Computed values

Zn2Mn2CsSb3 in P63/mmc, hexagonal by r2SCAN+rVV10 => mass per unit volume 5.50 g cm⁻³, crystal binding energy relative to isolated atoms 2.70 eV/atom
NaGeBrF2 in P21/m, monoclinic by r2SCAN+rVV10 => E_f -2.05 eV/atom
antifluorite K2O in Fm-3m, cubic by DFT-PBE => average volume per atom 22.4 Å³ per atom [observed: volume 22.22 Å³/atom (diffraction)]
SnZn2GeO6 in R3, rhombohedral by rigid-ion Morse (force field) => VRH shear modulus G 108.9 GPa, aggregate Young's modulus Y (VRH) 278.5 GPa, C11 362.2 GPa, C12 133.1 GPa, C13 133.7 GPa, C33 363.9 GPa
VCoO3 in P-1, triclinic by r2SCAN+U => mass per unit volume 5.21 g cm⁻³, signed distance to the hull of all other phases (positive above) 15 meV/atom
Hg4SO4 in P1 by DFT (r2SCAN) => calculated smallest direct band-gap energy E_g,dir 1.48 eV
half-Heusler NiTiGe in F-43m, cubic by DFT-PBE => hole effective mass (harmonic mean over directions) 0.891 m₀, maximum zone-centre phonon frequency ω_max of the modelled cell 263.9 cm^-1
Ba4O5 in Pm, monoclinic by DFT (r2SCAN) => hydrostatic piezoelectric charge coefficient 9.6 pC/N, largest shear piezoelectric strain constant 28.3 pC/N, highest piezoelectric coupling k² for thickness-shear vibration 9.9 %
Cu2O in Cmme, orthorhombic, N substituting for O, doped at 1 in 8, biaxially strained by +2.4% in the (110) plane by MACE-MPA-0 (machine-learned potential) => substitutional energy 2.75 eV
beta-CuPd, +1.5% isotropic strain within the (110) plane by DFT (r2SCAN) => mean carrier speed at the Fermi energy 4.348 10⁵ m/s, intraband plasma frequency ω_p (isotropic average) 5.882 eV, product of resistivity and electron mean free path, averaged over directions 10.08 10⁻¹⁶ Ω m², strain energy 4.925 meV/atom, mean biaxial stress (tension positive) 3.862 GPa
TiFeSr2O6 in R-3m, rhombohedral by r2SCAN+U => average volume per atom 11.8 Å³ per atom
Be3Pd2Co in P4/mmm, tetragonal by DFT (r2SCAN) => E_f -0.45 eV/atom